crystal	space group	expt.	theory	result
Ir2Ni6V	C2/m, no. 12	-	r²SCAN+SOC	magnetocrystalline anisotropy K 6.04 MJ/m³; magnetocrystalline anisotropy energy 0.57 meV per magnetic atom; anisotropy field Ba 37 T; κ (magnetic hardness) 6.73; upper bound on (BH)_max 33 kJ/m³; spin magnetization 0.41 T
Pd5Ni7	C2/m, no. 12	-	r²SCAN+SOC	magnetocrystalline anisotropy K 0.55 MJ/m³; magnetocrystalline anisotropy energy 0.075 meV per magnetic atom; anisotropy field Ba 2.4 T; κ (magnetic hardness) 1.47; upper bound on (BH)_max 64 kJ/m³; spin magnetization 0.57 T
Ti2VFe3	P4/mmm	-	r²SCAN+SOC	magnetocrystalline anisotropy K -0.20 MJ/m³; magnetocrystalline anisotropy energy -0.025 meV per magnetic atom; spin magnetization 0.26 T
PdNi6V	P4/mmm, no. 123	-	r²SCAN+SOC	magnetocrystalline anisotropy K -0.17 MJ/m³; magnetocrystalline anisotropy energy -0.014 meV per magnetic atom; spin magnetization 0.15 T
Y2VPt9	P4/mmm	-	r²SCAN+SOC	magnetocrystalline anisotropy K 2.86 MJ/m³; magnetocrystalline anisotropy energy 3.5 meV per magnetic atom
Ni2FeMo	I4/mmm, no. 139	-	r²SCAN+SOC	magnetocrystalline anisotropy K 1.50 MJ/m³; magnetocrystalline anisotropy energy 0.45 meV per magnetic atom; anisotropy field Ba 8.8 T; κ (magnetic hardness) 3.21; upper bound on (BH)_max 36 kJ/m³; spin magnetization 0.43 T
Mn2Ba2S5	C2/m, no. 12	-	r²SCAN+SOC	magnetocrystalline anisotropy K 0.061 MJ/m³; magnetocrystalline anisotropy energy 0.042 meV per magnetic atom
AuPt6Fe	P4/mmm, no. 123	-	r²SCAN+SOC	magnetocrystalline anisotropy K 1.28 MJ/m³; magnetocrystalline anisotropy energy 0.97 meV per magnetic atom; anisotropy field Ba 6.4 T; κ (magnetic hardness) 2.54; upper bound on (BH)_max 49 kJ/m³; spin magnetization 0.50 T
C19H11Cl2MnN3	P-1	-	r²SCAN+SOC	magnetocrystalline anisotropy K 0.056 MJ/m³; magnetocrystalline anisotropy energy 0.14 meV per magnetic atom; spin magnetization 0.15 T
Al3Fe3V2	Immm, no. 71	-	r²SCAN+SOC	magnetocrystalline anisotropy K 0.91 MJ/m³; magnetocrystalline anisotropy energy 0.12 meV per magnetic atom
NiRb3O2	P4_2/mnm, no. 136	-	r²SCAN+SOC	magnetocrystalline anisotropy K 0.36 MJ/m³; magnetocrystalline anisotropy energy 0.32 meV per magnetic atom; spin magnetization 0.08 T
AlMnNb	Imma, no. 74	-	r²SCAN+SOC	magnetocrystalline anisotropy K 0.64 MJ/m³; magnetocrystalline anisotropy energy 0.18 meV per magnetic atom
Fe2ScF9	P-3m1	-	r²SCAN+SOC	magnetocrystalline anisotropy K -0.040 MJ/m³; magnetocrystalline anisotropy energy -0.023 meV per magnetic atom
VFe	Pm-3m	saturation moment per atom 0.41 μB (saturation magnetisation)	r²SCAN+SOC	magnetocrystalline anisotropy K 0.018 MJ/m³; magnetocrystalline anisotropy energy 0.0014 meV per magnetic atom; spin magnetization 0.36 T
CsMnSe2O8	C2/m, no. 12	-	r²SCAN+SOC	magnetocrystalline anisotropy K 0.58 MJ/m³; magnetocrystalline anisotropy energy 0.75 meV per magnetic atom
CrIn2Na3O6	C2/m, no. 12	-	r²SCAN+SOC	magnetocrystalline anisotropy K 0.042 MJ/m³; magnetocrystalline anisotropy energy 0.037 meV per magnetic atom